Calculated properties

Q: What does DFT (PBEsol) give for Ga2AgAsSe2 (I-4m2, no. 119)?
A: The second-order elastic constant C44 is 27.91 GPa, the Voigt-Reuss-Hill Poisson ratio ν_VRH is 0.331, the longitudinal sound velocity v_l (polycrystalline) is 4.101 km s⁻¹, the isotropic aggregate V_S is 2.061 km s⁻¹ and the Debye characteristic temperature from elastic data is 239.1 K.

Q: What does DFT (r2SCAN) give for FeTlS2 (C2/m, no. 12) (remark: without LO-TO splitting)?
A: The top zone-centre optical mode is 387 1/cm.

Q: What does r2SCAN+rVV10 give for InGe2Te3 (Immm, no. 71)?
A: The modulus of rigidity is 27.3 GPa, the elastic modulus is 69.3 GPa, the Poisson's ratio ν is 0.27, the density is 6.51 g cm⁻³, the bulk modulus under hydrostatic loading is 49.0 GPa and the universal anisotropy factor A_U is 2.2.

Task: estimate the PBEsol+DMFT result for the Cd_Mn defect (site 2 of 2) in SnMn2CaO6 (R3, no. 146) (1 in every 8 substituted).
Answer: largest lasting magnetic moment of any d shell in the paramagnetic regime 4.813 Bohr magnetons and largest instantaneous d-shell moment m_inst 4.832 Bohr magnetons

Q: What does SG4 give for Cu5Pd3 (Cmmm, no. 65)?
A: The DOS within ~0.4 eV of E_F is 0.570 states/eV per atom.

Task: estimate the r2SCAN+rVV10 result for Ba5Sb2Te (Cmcm, no. 63).
Answer: maximum local moment m_max 0.05 Bohr magnetons, saturation magnetization 0.02 T and magnitude of the spin polarisation of the Fermi-level density of states 23 %

Q: What does r2SCAN+rVV10 shifted to the HSE06 gap give for InHg2CsCl4 (P1, no. 1)?
A: The refractive index extrapolated to infinite wavelength is 1.98, the high-frequency dielectric constant is 3.91, the refractive index at 589 nm is 2.07, the optical birefringence (λ → ∞) is 0.144, the double refraction for 589 nm light is 0.220 and the Abbe number (ν_d) is 12.

Q: What does HSE06, corrected for spin-orbit coupling give for Au3Hf (Pmmn, no. 59)?
A: The formation enthalpy is -0.52 eV atom⁻¹.

Q: What does DFT (r2SCAN) give for RhScAs (P-62m, no. 189)?
A: The V_zz(Sc) is -0.86 ×10²¹ V/m², the electric field gradient asymmetry η at the scandium nucleus is 0.60, the magnitude of the Sc quadrupole coupling constant is 4.59 MHz, the highest nuclear quadrupole resonance frequency of scandium is 0.947 MHz, the V_zz(Rh) is 2.54 ×10²¹ V/m² and the electric field gradient asymmetry η at the rhodium nucleus is 0.79.

Task: estimate the hybrid DFT (HSE06) result for CoCrSi2 (P21, no. 4).
Answer: maximum absolute site-projected moment within Cr spheres 1.77 Bohr magnetons and maximum absolute site-projected moment within Co spheres 1.03 Bohr magnetons

Task: estimate the PET-OMat-S (machine-learned potential) result for In2RhLa (Cmcm, no. 63).
Answer: volume per atom 23.7 A^3/atom
In the lab, it shows a volume of 22.85 Å³/atom (diffraction).

Task: estimate the r2SCAN shifted to the HSE06 gap result for YCuO3 (Pbcm).
Answer: refractive index extrapolated to infinite wavelength 2.37, high-frequency dielectric constant 5.62, refractive index at 589 nm 2.61, optical birefringence (λ → ∞) 0.445, double refraction for 589 nm light 0.617 and photon energy hν at the 1 per micron onset of direct absorption 2.86 eV

Q: What does DFT (r2SCAN) give for YLiSiO4(011) surface (P21/c, no. 14) (terminated by Li over O, from the bulk band edges)?
A: The VBM depth below vacuum is 6.05 eV.

Q: What does OFR2 give for Ag2Pt3Ba (P6/mmm, no. 191)?
A: The theoretical E_gap is 0.00 eV.

Q: What does DFT (r2SCAN) give for Pd7In (I4/mmm)?
A: The volume per atom is 15.4 A^3/atom.

Task: estimate the DFT (r2SCAN) result for Ni5Mn2Ge (Pbam, no. 55).
Answer: Mn 3d orbital occupancy per atom 5.6, occupied Mn 3d band center relative to the Fermi level -2.97 eV, Ni 3d orbital occupancy per atom 8.9, occupied Ni 3d band center relative to the Fermi level -2.27 eV, Ge 4s orbital occupancy per atom 1.5 and occupied Ge 4s band center relative to the Fermi level -9.98 eV

Task: estimate the B3LYP result for chalcopyrite GaAgS2 (I-42d, no. 122).
Answer: unit-cell parameter a 5.863 angstrom and c-axis lattice parameter 10.644 angstrom
In experiments on it, a = 5.743, c = 10.26 Å (diffraction).

Q: What does r2SCAN + spin-orbit coupling give for electrons in the conduction band of CdCu2GeSe2S2 (Fmm2, no. 42) (remark: The undoped crystal's own electrons and holes change the coefficient by 10 μV/K or more up to 10¹⁸ per cm³ at 600 K and up to 10¹⁹ at 900 K, and the second set's often at heavier doping and lower temperature too. Those values hang on the gap, and on giving electrons and holes the same relaxation time. r2SCAN usually makes a gap too narrow. HSE06 gives these bands a gap of 1.19 eV)?
A: The thermoelectric power at 600 K and a carrier density of 1e+18 cm⁻³ is -299 μV/K, the thermoelectric power at 600 K and a carrier density of 1e+19 cm⁻³ is -143 μV/K and the thermoelectric power at 600 K and a carrier density of 1e+20 cm⁻³ is -76 μV/K.

Q: What does DFT (LDA) give for Au6InSn (P-6m2)?
A: The formation enthalpy is -0.09 eV atom⁻¹.

Task: estimate the DFT (r2SCAN) result for BiMg7 (Fm-3m, no. 225).
Answer: ε′(633 nm) -22 and imaginary part of the dielectric function at 633 nm 28

Q: What does DFT (r2SCAN) give for stannite-type SnZnCu2S4?
A: The elastic stiffness C11 is 103 GPa, the elastic stiffness C12 is 66.3 GPa, the elastic stiffness C13 is 63.8 GPa, the elastic stiffness C33 is 103 GPa, the elastic stiffness C44 is 44.0 GPa and the elastic stiffness C66 is 46.8 GPa.

Q: What does DFT (r2SCAN) give for InPd2La2 (Immm, no. 71)?
A: The theoretical E_gap is 0.00 eV.

Q: What does DFT (r2SCAN) give for Sr2Mg5Ga3 (P-4m2)?
A: The theoretical E_gap is 0.00 eV.

Q: What does DFT (r2SCAN) give for Ca2ScPt4Ga3 (P-4m2)?
A: The density of states at the Fermi energy including spin-orbit interaction is 0.40 per eV per atom.

Task: estimate the DFT (r2SCAN) result for AlPt2Ba (Pmmn, no. 59).
Answer: width of the energy range where the principal components of Re ε differ in sign 0.24 eV and absorptive part ε_2 of the interband dielectric function averaged from 800 to 2500 nm 16

Task: estimate the r2SCAN+rVV10 result for amorphous Si12Ge8Te80 (remark: a learned potential made the glass; its conductivities tend to be high).
Answer: 300 K min. thermal conductivity (Cahill-Pohl) 0.23 W m-1 K-1, Cahill-Pohl minimum thermal conductivity at high temperature 0.23 W m-1 K-1, longitudinal speed of sound 2.12 km s⁻¹ and transverse sound velocity 1.17 km s⁻¹

Q: What does r2SCAN+rVV10 give for C15H13Cl2N3O5 (Cc)?
A: The splitting of the top two valence bands is 0.00 eV.

Q: What does DFT (r2SCAN) give for ZnAg2Pd2 (I4/mmm, no. 139)?
A: The nearest-neighbour Pd–Zn distance is 2.59 angstrom and the nearest-neighbour Pd–Ag distance is 2.84 angstrom.

Task: estimate the DFT (r2SCAN) result for CdMg3SSeTe2 (Cm, no. 8).
Answer: formation enthalpy -1.12 eV atom⁻¹

Task: estimate the DFT (r2SCAN) result for La3Cr2C6 (P63/m).
Answer: ΔE_hull 0.0 meV atom⁻¹, cohesive energy E_c 6.14 eV atom⁻¹ and density 6.05 g cm⁻³

Task: estimate the r2SCAN+rVV10 result for Na3Cl (P4/mmm, no. 123).
Answer: σ_abs/V for a small spherical nanoparticle in water at λ = 400–700 nm 80 μm²/μm³ and σ_abs/V for a small spherical nanoparticle in water at λ = 700–1350 nm 7.4 μm²/μm³

Q: What does DFT (r2SCAN) give for Zr3Tl2OF12 (R-3m, no. 166) (at 300 kelvin)?
A: The κ_L along a in a single 100 nm grain is 0.98 W m-1 K-1, the lattice thermal conductivity along the b axis within a single 100 nm grain is 0.98 W m-1 K-1 and the κ_L along c in a single 100 nm grain is 0.49 W m-1 K-1.